DFT results

## trigonal KNaZrCl₆ (space group P3̄1c, #163)
r2SCAN+rVV10 results
energy above hull: 17 meV/atom
cohesive energy: 4.00 eV/atom
density: 2.33 g/cm³

## ScZrZnGa3Al10 (space group P4mm)
phonons alone in r2SCAN, at 300 K results
mean free path of electrons at 300 K in r2SCAN: 12.7 nm

## SbO2 (space group Pna21)
HSE results
theoretical least direct gap: 3.32 eV
theoretical band gap with spin-orbit coupling: 3.28 eV
theoretical least direct gap with spin-orbit coupling: 3.31 eV
expt.: band gap = 3.26 eV (powder, UV-vis absorption at room temperature)

## phase Pi (Al₃Si₂O₇(OH)₃)
r²SCAN results
largest Pockels coefficient: 0.00 pm/V
largest n3r: 0.00 pm/V
largest n3r over the permittivity along the field: 0.00 pm/V

## ScZr2Ni4Si4 (space group Immm)
r²SCAN results
electrons per atom (filled shells, Sc 3d): 2.0
band centre from the Fermi level (filled shells, Sc 3d): -2.16 eV
electrons per atom (filled shells, Zr 4d): 3.2
band centre from the Fermi level (filled shells, Zr 4d): -2.91 eV
electrons per atom (filled shells, Ni 3d): 8.9
band centre from the Fermi level (filled shells, Ni 3d): -2.39 eV

## LiScUSe4 (space group Imma)
r2SCAN+rVV10 results
formation energy: -1.67 eV per atom

## Ti4CoSb2 (space group I4/mcm)
r²SCAN results
nearest neighbours (Co–Co): 2.42 Å
nearest neighbours (Ti–Co): 2.52 Å
nearest neighbours (Ti–Sb): 2.83 Å

## monoclinic Ni₂V₄O₉ (space group Cc, #9)
HSE results
sizes of the largest moments within atomic spheres (Ni): 1.68 μB
sizes of the largest moments within atomic spheres (V): 1.46 μB
sizes of the largest moments within atomic spheres (O): 0.10 μB

## U2PtSi2 (space group C2/m)
r²SCAN results
mean Bader basin volume (U): 20.2 Å³
mean Bader basin volume (Pt): 22.5 Å³
mean Bader basin volume (Si): 16.1 Å³

## monoclinic C₂₈H₁₈Br₄CoF₂N₂O₂ (space group C2, #5)
HSE results
theoretical band gap: 2.98 eV

## triclinic V₅W₃O₂₀ (space group P1, #1)
r2SCAN+U and HSE06 results
largest shear thickness coupling k2: 5.1 %
largest clamped film e31f: 0.68 C/m²
largest harvesting figure: 3.7 GPa

## hexagonal Ca₅Sb₃ (space group P6₃/mcm, #193)
GGA-PBEsol results
remark: the magnetic order is undecided
magnetic moment: 0.08 μB per atom